Simulation summary

hybrid DFT (HSE06) predicts that MgTi8O16 in No. 1 has a theoretical band gap of 1.18 eV.

r2SCAN+rVV10 with HSE06 band edges gives N_{Te} in Zn3BeTe4 in No. 121 (in the growth regime where the defect forms most readily) a formation energy with Fermi level in mid gap of 2.65 eV.

DFT (r2SCAN) gives the V_{O}-V_{O} associate in HfSiO4 in No. 141 a transition level above valence band (+4/+2) of 2.39 eV, a transition level above valence band (+2/+1) of 2.50 eV, a transition level above valence band (+1/0) of 3.25 eV, a transition level above valence band (0/-2) of 5.25 eV, a transition level above valence band (-2/-3) of 5.67 eV and a transition level above valence band (-3/-4) of 5.99 eV.

DFT (r2SCAN) gives ZrAg2Zn in No. 99 a unscreened plasma energy of free electrons of 4.74 eV, a least unscreened plasma energy over polarisations of 3.78 eV, a lowest plasmon of 11.95 eV, a plasmonic quality −ε1/ε2 at 633 nm of 0.57, a sunlight absorbed by an opaque piece of 37 % and a daylight through a 10 nm film of 33 %.

MEAM (force field) predicts that δ-Al3Ni2 in P-3m1 (+0.75% shear strain between [0001] and [11-20]) (remark: without LO-TO splitting) has a top optical phonon of 419 cm⁻¹.

rVV10 gives a sheet of LuScS2Br2 in Pmm2 (1 layer) a cleavage energy of 0.28 J/m².

DFT (r2SCAN) gives Ce6TiSi2S14 in No. 143 an electron density of states mass of 2.3 m_e, an effective density of conduction states at 300 K of 8.9e+19 per cm³, a distance to the next conduction band of its spin of 0.02 eV, a distance to the conduction bottom of the other spin of 0.27 eV, a hole mass of 9.1 m_e and a hole density of states mass of 5.0 m_e.

hybrid DFT (HSE06) predicts that NiSiO3 in No. 148 (using the NiGeO3 cell parameters) has a lowest optical phonon at the zone centre (negative if imaginary) of 157.9 cm⁻¹.

r2SCAN+rVV10 gives NiSi2 in Fm-3m (+2.4% biaxial strain in the (111) plane) a density of states within about 0.2 eV of the Fermi level of 0.286 states/eV per atom, a mean Fermi velocity of 6.519 10⁵ m/s, a Drude plasma energy (mean over directions) of 5.460 eV, a Drude plasma energy (in the basal plane) of 5.614 eV, a Drude plasma energy (along c) of 5.138 eV and a resistivity times mean free path, ρλ (mean over directions) of 13.35 10⁻¹⁶ Ω m². Experimentally, unstrained NiSi2 (Fm-3m) has a plasma energy of 4.6 eV (Drude fit to optical constants). Experimentally, unstrained NiSi2 (Fm-3m) has a plasma energy of 4.6 eV.

r2SCAN+U predicts that Ba2FeSbO6 in No. 225 has a log moment slope with log volume of 0.00 and a hydrostatic bulk modulus of 157 GPa.

vdW-DF-cx predicts that ZrSe3 in No. 11 has an energy of formation of -1.10 eV per atom.

DFT (r2SCAN) gives K4Eu2UGe4O16 in No. 2 a magnetisation of 0.32 T.

DFT (r2SCAN) predicts that VPd6Sn in No. 123 has a shear modulus of 69.7 GPa, a Young's modulus of 184 GPa, a Poisson ratio of 0.32, a density of 11 g/cm³, a hydrostatic bulk modulus of 174 GPa and a universal anisotropy index of 0.30.

DFT (r2SCAN) predicts that La3Pd2Si3 in No. 63 has an absorption of a small sphere in water (400 to 700 nm) of 16 μm²/μm³ and an absorption of a small sphere in water (700 to 1350 nm) of 6.8 μm²/μm³.

hybrid DFT (HSE06) predicts that chalcopyrite MgSiP2 has an energy of formation of -0.50 eV per atom.

DFT (r2SCAN) gives Y2Ag3Cd3 in R3m a mean Bader charge (Y) of 1.64 e, a mean Bader charge (Ag) of -0.80 e and a mean Bader charge (Cd) of -0.30 e.

r2SCAN+U predicts that Sr3Fe2O5Cl2 in No. 139 has an elastic constant (C11) of 160 GPa, an elastic constant (C12) of 102 GPa, an elastic constant (C13) of 41.5 GPa, an elastic constant (C33) of 74.5 GPa, an elastic constant (C44) of 43.0 GPa and an elastic constant (C66) of 89.7 GPa.

DFT (r2SCAN) gives Ba6Ru3O14 in No. 143 a density of 5.43 g/cm³.

PBEsol+DMFT gives TaW2Co in No. 225 (remark: not the ground state) a largest lasting moment of a d shell in the paramagnet of 0.653 μB, a largest instantaneous moment of a d shell of 1.589 μB and a mass enhancement of the quasiparticles of 1.534.

DFT (r2SCAN) predicts that Rb2NiOs3O12 in No. 5 has a states at Fermi level with spin-orbit coupling of 0.23 per eV per atom and a cohesive energy with spin-orbit coupling of 4.84 eV/atom.

DFT (r2SCAN) gives RaBaCaIrO6 in No. 216 an energy of formation of -2.37 eV per atom.

r2SCAN+rVV10 predicts that Fr4HfS4 in No. 121 has an energy above hull of 8 meV/atom, a density of 5.57 g/cm³ and a formation energy with spin-orbit coupling of -1.548 eV/atom.

DFT-PBEsol predicts that Ta4NbW5 in No. 123 has a density of states within about 0.4 eV of the Fermi level of 0.727 states/eV per atom.

vdW-DF3-opt1 predicts that SnReS4 in No. 160 has a density of states within about 0.2 eV of the Fermi level of 0.396 states/eV per atom.